bct tin [I4/mmm, tetragonal] by PET-OMat-S (machine-learned potential) → elastic constant C11 52.20 GPa, elastic constant C12 57.70 GPa, elastic constant C13 34.93 GPa, elastic constant C33 57.16 GPa, elastic constant C44 6.18 GPa
Be (beryllium) [P6<sub>3</sub>/mmc, hexagonal], 6 GPa by PET-OMAD-S (machine-learned potential) → elastic constant C44 160.2 GPa, Poisson's ratio (Hill average) 0.113, longitudinal speed of sound in a polycrystal 12.99 km/s, transverse speed of sound in a polycrystal 8.583 km/s, elastic Debye temperature 1430 K [lab value: Be (P63/mmc) at ambient pressure: Poisson's ratio = 0.032 (polycrystal, 295 K), longitudinal speed of sound = 12.5 km/s, transverse speed of sound = 8.71 km/s; Be (hcp, P63/mmc) at ambient pressure: Debye temperature = 1440 K; Be (hexagonal, P63/mmc) at ambient pressure: C44 = 166.2 GPa (single crystal, 75 K)]
AgNb<sub>3</sub>Hf<sub>2</sub> [P4/mmm, tetragonal] by r2SCAN meta-GGA → formation energy 0.0 eV/atom
AcOBr [P4/nmm] by r2SCAN+D4 → formation energy -3.3 eV/atom
Ca2MnCuSi2 [Pccm] by r2SCAN meta-GGA → volume 20 Å³/atom
AlSbO<sub>4</sub> (aluminum antimonate) [I4<sub>1</sub>md, tetragonal] by r2SCAN meta-GGA → density 5.76 g/cm³, energy above competing phases -110 meV/atom, cohesive energy 5.23 eV/atom
orthorhombic CaZrO3 [Pnma] by HSE06 hybrid DFT (remark: without LO-TO splitting) → highest zone-center phonon 782 cm-1
SbSeBr (antimony selenobromide) [P3m1, trigonal] by r2SCAN+rVV10 → density 5.21 g/cm³, energy above competing phases 44 meV/atom, cohesive energy 2.78 eV/atom [lab value: SbSeBr (Pnma): density = 5.57 g/cm³ (298 K, X-ray)]